Simulation summary

Compound, Symmetry, Case, Functional, Remark, Result, experimental value
β-GaAlO3, -, -, HSE06 hybrid DFT, -, calculated energy gap 5.1 eV, "GaAlO3 (alloy, R-3c): band gap 6.45 eV (film, XPS energy-loss onset)"
BaZnNiGa, No. 160, -, HSE06 hybrid DFT, -, E_form -0.3 eV atom⁻¹, -
Sc4Ni2PtCu, No. 166, -, r2SCAN meta-GGA, -, Sc 3d orbital occupancy per atom 1.9; occupied Sc 3d band center relative to the Fermi level -2.32 eV; Ni 3d orbital occupancy per atom 8.9; occupied Ni 3d band center relative to the Fermi level -1.96 eV; Pt 5d orbital occupancy per atom 9.0; occupied Pt 5d band center relative to the Fermi level -4.18 eV, -
KNp4O12, Im-3m, -, r2SCAN meta-GGA, -, saturation magnetic polarisation J_s 0.041 T, -
CsTiV2W8Si22N44, No. 6, -, r2SCAN meta-GGA, -, largest local moment 0.32 Bohr magnetons; saturation magnetic polarisation J_s 0.00 T; min(E_non-FM) − E_FM -10 meV per magnetic atom, -
R-3m CuInO2(01-12) on F-43m GaSb(110), -, -, r²SCAN+rVV10 with HSE06 band edges, -, valence band step from GaSb to CuInO2 -1.49 eV; conduction band step from GaSb to CuInO2 -0.42 eV, -
K2SrNb6Cl18, No. 148, for T = 300 K, r2SCAN meta-GGA, -, third-order force as a percentage of the second-order force for classical thermal displacements 16; percentage contribution of four-phonon processes to the scattering of heat-carrying phonons 15; percentage contribution of tunneling to thermal conductivity 21, -
Sc6C2O2N, No. 12, -, r2SCAN meta-GGA, "metallic, and in good metals electrons carry most of the heat", "carrier thermal conductivity LσT at 300 K calculated with PBEsol 38 W/(m·K); bulk-to-shear modulus ratio 1.35; longitudinal sound velocity 8.77 km/s; transverse acoustic velocity 5.35 km/s; Debye-averaged speed of sound 5.91 km/s; θ_D 748 K; κ_ph,min 2.0 W/(m·K)", -
SmMgPt, No. 189, -, r2SCAN meta-GGA, -, "resistivity × MFP, worst axis 21.5 ×10⁻¹⁶ Ω m²", -
Cr2Co4P3, No. 174, -, r2SCAN meta-GGA, -, modulus of rigidity (G) 115 GPa; Young's modulus 288 GPa, -
amorphous Si70Al16Zr14 oxynitride with 38% N, -, -, r²SCAN+rVV10, a learned potential made the glass, mass per unit volume 3.175 g/cc; Young's modulus 129.693 GPa; ⟨CN_cation⟩ 4.249; mean bond distance 1.792 Å; formation energy E_f -2.278 eV atom⁻¹, -
MgGaAl, No. 62, -, r2SCAN meta-GGA, -, L* 88; CIE 1976 a* coordinate -4; b* (CIELAB color) -3; CIELAB chroma C* 5, -
Zr2Pd2Zn3, C2/m, -, r2SCAN meta-GGA, -, bare conduction-electron plasma energy E_p 3.80 eV; minimum unscreened ħω_p over polarizations 3.25 eV; lowest bulk plasmon energy 13.56 eV; plasmonic FOM (−Re ε/Im ε) at 633 nm 0.26; solar energy absorption of an opaque layer 41 %; visible light transmission (VLT) through a 10 nm film 28 %, -
KCoSbF6, No. 143, -, r²SCAN+U shifted to the HSE06 gap, -, direct absorption onset at α = 1 μm⁻¹ 4.93 eV; calculated absorption edge offset above E_g 0.12 eV; direct absorption onset at α = 10 μm⁻¹ 5.89 eV; α at 589 nm (direct transitions only) 0.00 per μm; theoretical maximum power conversion efficiency of a 0.5 μm thick solar cell from direct absorption 0.0 %, -
Ba2Cd2As3, No. 12, -, r²SCAN+rVV10, -, elastic constant C44 35.5 GPa; elastic constant C55 32.4 GPa; elastic constant C66 25.5 GPa; elastic constant C15 -7.5 GPa; elastic constant C25 3.1 GPa; elastic constant C35 -3.5 GPa, -
Mg2PdCu3, No. 166, (02-21) surface plane, r2SCAN meta-GGA, -, surface energy per unit area 1.4 J/m², -